crystal; symmetry; case; experiment; method; result
Cu2S2Se2SnZn; Fmm2; -; -; r²SCAN; "vib. entropy (50 K) 37.6 J/(mol K); vib. entropy (100 K) 103.2 J/(mol K); vib. entropy (200 K) 208.8 J/(mol K); vib. entropy (298 K) 280.8 J/(mol K); vib. entropy (600 K) 415.2 J/(mol K); vib. entropy (1000 K) 516.0 J/(mol K)"
Sr2PdSn6; Amm2; -; -; r²SCAN; "E_hull 45 meV/atom; cohesive energy (E_coh) 3.51 eV atom⁻¹; total DOS at the Fermi energy 0.36 per eV per atom; band value of the electronic specific heat coefficient 7.65 mJ/(mol K²); density ρ 6.34 g/cm³; ΔH_f (incl. SOC) -0.485 eV atom⁻¹"
Pd4In3Al; R3; -; -; r²SCAN; "E_hull 38 meV/atom; cohesive energy (E_coh) 4.02 eV atom⁻¹; total DOS at the Fermi energy 0.31 per eV per atom; band value of the electronic specific heat coefficient 5.76 mJ/(mol K²); density ρ 9.70 g/cm³"
rock-salt zinc monoxide (ZnO); -; -; "ZnO (Fm-3m): linear thermal expansion coefficient = 15.9 10⁻⁶/K (nanostructure, 298 K, X-ray powder diffraction); ZnO (P63mc): Grüneisen parameter = 0.64 (298 K), standard entropy = 43.51 J/(mol K) (298 K); ZnO (hexagonal, P63mc): heat capacity = 40.2 J/(mol K) (single crystal)"; PBEsol; "mean coefficient of linear thermal expansion at T = 300 K 13.78 10⁻⁶/K; Grüneisen γ(300 K) 2.117; constant-pressure heat capacity (Cp) at 300 K 44.22 J/(mol K); S_298.15 48.08 J/(mol K)"
CoIr2Ni; C2/m; uniaxially strained by +0.75% along [100]; -; PBEsol+DMFT; electronic specific heat coefficient C_el/T 33.940 mJ/(mol K²)
IrOTi3; Cmcm; -; -; a learned potential, quasi-harmonic to first order, at constant pressure, without any electrons' part, on a structure that the potential relaxed and DFT didn't; heat capacity at constant pressure at 300 K by a learned potential 109.0 J/(mol K)
FeY2; I4/mmm; -; -; r²SCAN+rVV10; "E_hull 178 meV/atom; cohesive energy (E_coh) 4.36 eV atom⁻¹; total DOS at the Fermi energy 1.13 per eV per atom; band value of the electronic specific heat coefficient 7.95 mJ/(mol K²); density ρ 5.16 g/cm³"
Sr2CdO3; P-3m1; -; -; r²SCAN; S_298.15 163.80 J/(mol K)
Ag2RhSr3; Pnma; -; -; r²SCAN; "E_hull 16 meV/atom; cohesive energy (E_coh) 3.02 eV atom⁻¹; total DOS at the Fermi energy 0.65 per eV per atom; band value of the electronic specific heat coefficient 9.24 mJ/(mol K²); density ρ 5.33 g/cm³"
AlCo6; R-3; at 3 gigapascals; -; PBEsol+DMFT; electronic specific heat coefficient C_el/T 231.70 mJ/(mol K²)
HfPd2Rh; P4/mmm; -; -; r²SCAN; "E_hull 29 meV/atom; cohesive energy (E_coh) 5.82 eV atom⁻¹; total DOS at the Fermi energy 0.73 per eV per atom; band value of the electronic specific heat coefficient 6.88 mJ/(mol K²); density ρ 13.24 g/cm³; ΔH_f (incl. SOC) -0.822 eV atom⁻¹"
La2Pd3CuSi4; P-4m2; -; -; r²SCAN; "E_hull 31 meV/atom; cohesive energy (E_coh) 5.11 eV atom⁻¹; total DOS at the Fermi energy 0.38 per eV per atom; band value of the electronic specific heat coefficient 9.0 mJ/(mol K²); density ρ 7.09 g/cm³"
C2H10N2O12S4Zn3; C2/c; -; -; r²SCAN+rVV10; "vib. entropy (50 K) 56 J/(mol K); vib. entropy (100 K) 162 J/(mol K); vib. entropy (200 K) 353 J/(mol K); vib. entropy (298 K) 505 J/(mol K); vib. entropy (600 K) 865 J/(mol K); vib. entropy (1000 K) 1195 J/(mol K)"
C8N8Ni2W; I4/mcm; -; -; r²SCAN; "heat capacity C_v at 50 K 48 J/(mol K); heat capacity C_v at 100 K 122 J/(mol K); heat capacity C_v at 200 K 249 J/(mol K); heat capacity C_v at 298 K 317 J/(mol K); heat capacity C_v at 600 K 390 J/(mol K); heat capacity C_v at 1000 K 428 J/(mol K)"
BaCoGaMg2; P4/mmm; -; -; r²SCAN; "E_hull 140 meV/atom; cohesive energy (E_coh) 2.70 eV atom⁻¹; total DOS at the Fermi energy 0.30 per eV per atom; band value of the electronic specific heat coefficient 3.55 mJ/(mol K²); density ρ 4.40 g/cm³"
ScAl2Si; I4/mmm; -; -; r²SCAN; "E_hull 72 meV/atom; cohesive energy (E_coh) 4.37 eV atom⁻¹; total DOS at the Fermi energy 0.27 per eV per atom; band value of the electronic specific heat coefficient 2.52 mJ/(mol K²); density ρ 3.17 g/cm³"
Ti4TaCo5; P4/mmm; -; -; r²SCAN; "E_hull 4 meV/atom; cohesive energy (E_coh) 5.40 eV atom⁻¹; total DOS at the Fermi energy 0.61 per eV per atom; band value of the electronic specific heat coefficient 14.4 mJ/(mol K²); density ρ 8.16 g/cm³; ΔH_f (incl. SOC) -0.365 eV atom⁻¹"
Nb3Rh; Pm-3n; -; -; r²SCAN; "lowest zone-centre optic mode frequency (negative when imaginary) 110.5 cm⁻¹; mean coefficient of linear thermal expansion at T = 300 K 5.633 10⁻⁶/K; Grüneisen γ(300 K) 1.540; constant-pressure heat capacity (Cp) at 300 K 97.28 J/(mol K); S_298.15 132.36 J/(mol K)"
Co3Ga; Immm; -; -; PBEsol+DMFT; electronic specific heat coefficient C_el/T 124.68 mJ/(mol K²)
Ba2GaGe; Amm2; -; -; r²SCAN; "E_hull 33 meV/atom; cohesive energy (E_coh) 3.31 eV atom⁻¹; total DOS at the Fermi energy 0.40 per eV per atom; band value of the electronic specific heat coefficient 3.76 mJ/(mol K²); density ρ 5.05 g/cm³"
manganous fluoride (MnF2); Pa-3; -; MnF2 (rutile, P42/mnm): heat capacity = 67.8 J/(mol K) (298 K); r²SCAN+U; "heat capacity C_v at 50 K 12.6 J/(mol K); heat capacity C_v at 100 K 33.6 J/(mol K); heat capacity C_v at 200 K 57.3 J/(mol K); heat capacity C_v at 298 K 65.7 J/(mol K); heat capacity C_v at 600 K 72.3 J/(mol K); heat capacity C_v at 1000 K 73.8 J/(mol K)"
Co2HfNi; P4/mmm; -; -; r²SCAN; "E_hull 95 meV/atom; cohesive energy (E_coh) 5.35 eV atom⁻¹; total DOS at the Fermi energy 0.54 per eV per atom; band value of the electronic specific heat coefficient 5.08 mJ/(mol K²); density ρ 11.53 g/cm³; ΔH_f (incl. SOC) -0.239 eV atom⁻¹"
GeMg2O6Si; R3; -; -; PBEsol; "mean high-frequency relative permittivity 3.398; mean coefficient of linear thermal expansion at T = 300 K 7.033 10⁻⁶/K; basal-plane linear expansion coefficient α_⊥ at 300 K 6.150 10⁻⁶/K; linear thermal expansivity along c at 300 K 8.799 10⁻⁶/K; Grüneisen γ(300 K) 1.299; constant-pressure heat capacity (Cp) at 300 K 171.0 J/(mol K)"
B1 rubidium iodide (RbI); -; -; heat capacity = 52.28 J/(mol K) (rock-salt, 298 K); r²SCAN+rVV10; "heat capacity C_v at 50 K 38.0 J/(mol K); heat capacity C_v at 100 K 46.4 J/(mol K); heat capacity C_v at 200 K 49.0 J/(mol K); heat capacity C_v at 298 K 49.4 J/(mol K); heat capacity C_v at 600 K 49.8 J/(mol K); heat capacity C_v at 1000 K 49.8 J/(mol K)"